Simulation summary

Within r²SCAN, LiCo2Ga3 in P-3m1 is found to have a B<sub>0</sub> of 122 GPa.
Within r²SCAN+rVV10, the (211) surface of MgNi2 in Fd-3m is found to have an E<sub>surf</sub> of 2.1 J/m2.
BaLaZrN<sub>3</sub> in P2<sub>1</sub>/m (at 300 kelvin) was studied in r²SCAN, where its ω at 50% κ<sub>ph</sub> accumulation equals 55 cm⁻¹ and its ω at 90% κ<sub>ph</sub> accumulation equals 262 cm⁻¹.
Cs<sub>2</sub>SrCaBi<sub>2</sub> in P-4m2 was studied in r²SCAN+rVV10, where its 5p-projected electron count per Cs site in the occupied bands equals 6.0, its occupied Cs 5p band center relative to the valence band maximum equals -9.21 eV, its 6s-projected electron count per Bi site in the occupied bands equals 1.8, its occupied Bi 6s band center relative to the valence band maximum equals -9.02 eV, its 6p-projected electron count per Bi site in the occupied bands equals 4.9 and its occupied Bi 6p band center relative to the valence band maximum equals -0.42 eV.
Ba<sub>3</sub>MgSb<sub>2</sub>O<sub>9</sub> in P6<sub>3</sub>/mmc was studied in r²SCAN with spin–orbit coupling, where its spin-splitting energy ΔE (VB) equals 0.00 meV, its linear-in-k valence-band spin-splitting parameter equals 0.00 eV Å, its spin-orbit-induced spin splitting in the conduction band equals 0.00 meV and its conduction-band spin-splitting coefficient α equals 0.00 eV Å.
A substitutional Li impurity at the Mg site in Mg<sub>2</sub>Al<sub>2</sub>S<sub>5</sub> in P-3m1 was studied in DD-RSH-CAM, where its (+1/−1) CTL above the VBM equals 0.96 eV and its (+1/−1) CTL below the CBM equals 2.71 eV.
Within r²SCAN, LiRhPtGa in F-43m is found to have a Rh 4d partial density of states at the Fermi level per eV per Rh atom of 0.51, a Pt 5d partial density of states at the Fermi level per eV per Pt atom of 0.22, a Ga 4s partial density of states at the Fermi level per eV per Ga atom of 0.041 and a Ga 4p partial density of states at the Fermi level per eV per Ga atom of 0.18.
Within r²SCAN, Ti<sub>2</sub>FeNiIr<sub>2</sub>In<sub>2</sub> in P-4m2 is found to have a B<sub>0</sub> of 181 GPa.
HfTiVN<sub>3</sub> in P3m1 was studied in HSE, where its lowest optical phonon frequency at Γ (imaginary shown as negative) equals 138.3 cm⁻¹.
Within r²SCAN+rVV10, In2Se5 in C2/c is found to have a m<sub>e</sub>* along a of 0.23 m0, an electron effective mass along b of 0.67 m0 and a m<sub>e</sub>* (⊥ ab) of 0.76 m0.
Pb<sub>4</sub>BiSbBr<sub>2</sub> in P2/m was studied in LAK, where its calculated band gap equals 0.0 eV.
Within HISS, Ba<sub>2</sub>BiTaO<sub>6</sub> in R-3 (ε<sub>biax</sub> = -2% in the (10-10) plane) (remark: doubtful: the cells may differ in a second way, such as a distortion that only some of them made, so their differences needn't come from the stated change) is found to have a calculated E<sub>g</sub> (direct) of 3.825 eV. When Ba2BiTaO6 (R-3) is measured, the band gap is 3.2 eV (film, 40 nm, optical absorption).
Holes in LiTaO<sub>3</sub> in Cmcm was studied in HSE06 with spin–orbit coupling, where its S (600 K, doping 1e+18 cm⁻³) equals 763 μV K⁻¹, its S (600 K, doping 1e+19 cm⁻³) equals 565 μV K⁻¹, its S (600 K, doping 1e+20 cm⁻³) equals 368 μV K⁻¹ and its S (600 K, doping 1e+21 cm⁻³) equals 187 μV K⁻¹.
CaScMg<sub>2</sub>Au<sub>4</sub> in R-3m was studied in r²SCAN (remark: metallic, and in good metals electrons carry most of the heat), where its bulk modulus divided by modulus of rigidity equals 3.04, its longitudinal sound velocity equals 3.34 km/s, its v<sub>t</sub> equals 1.60 km/s, its mean sound velocity v<sub>m</sub> equals 1.80 km/s, its T<sub>D</sub> equals 199 K and its minimum phonon thermal conductivity equals 0.50 W/m-K.
Within r²SCAN-L, Na<sub>2</sub>Te<sub>2</sub>AsPO<sub>10</sub> in P1 is found to have a calculated band gap of 3.7 eV.
Within r²SCAN+rVV10, CaEu2AsBr3 in P4/mmm is found to have a cell volume per atom of 31 A^3/atom.
Within r²SCAN, Au<sub>7</sub>Zn<sub>2</sub>Ga in C2/c is found to have an Au 5d partial density of states at the Fermi level per eV per Au atom of 0.081, a Zn 3d partial density of states at the Fermi level per eV per Zn atom of 0.006, a Ga 4s partial density of states at the Fermi level per eV per Ga atom of 0.082 and a Ga 4p partial density of states at the Fermi level per eV per Ga atom of 0.44.
Within r²SCAN, TaFe<sub>4</sub>Al<sub>3</sub> in P4/mmm is found to have a shortest Fe–Al distance of 2.49 Å and a shortest Ta–Fe distance of 2.61 Å.
Within r²SCAN, Sc<sub>3</sub>Mg<sub>4</sub>Al in Immm is found to have a crystallographic density D<sub>x</sub> of 2.45 g/cm3, a decomposition energy (negative if stable) of 29 meV/atom, a cohesive energy of 2.95 eV per atom and an electronic DOS g(E<sub>F</sub>) of 0.68 per eV per atom.
Zr4PtC2 in Cmcm was studied in r²SCAN, where its B<sub>0</sub> equals 180 GPa.
Within r²SCAN, Mg<sub>4</sub>VRh<sub>5</sub> in P4/mmm is found to have an average partial charge on magnesium by Bader partitioning of 1.58 e, an average partial charge on vanadium by Bader partitioning of 1.23 e and an average partial charge on rhodium by Bader partitioning of -1.51 e.
Within HSE, the (102) surface of MgCl2·H2O in Pnma (ending in half a plane of Cl over Cl, from the bulk band edges) is found to have a surface electron affinity (EA) of 1.9 eV.
Sr<sub>3</sub>LaCu<sub>4</sub>O<sub>8</sub> in Pmc2<sub>1</sub> was studied in r²SCAN, where its conduction-band effective mass equals 1.00 m0.
In<sub>3</sub>B<sub>3</sub>As<sub>4</sub>Sb<sub>2</sub> in P3m1 was studied in r²SCAN, where its cell volume per atom equals 23 A^3/atom.